[r2SCAN+rVV10] LuOI (lutetium oxide iodide) [P4/nmm, No. 129]: atomic volume = 22.5 A^3/atom; vs observed: volume 22.80 Å³/atom (293 K, diffraction)
[r2SCAN meta-GGA] Co2Cr3O8 [R-3m, No. 166]: largest atom-resolved magnetic moment = 2.62 μB, saturation magnetisation μ_0M_s = 0.00 T, min(E_non-FM) − EFM = -177 meV per magnetic atom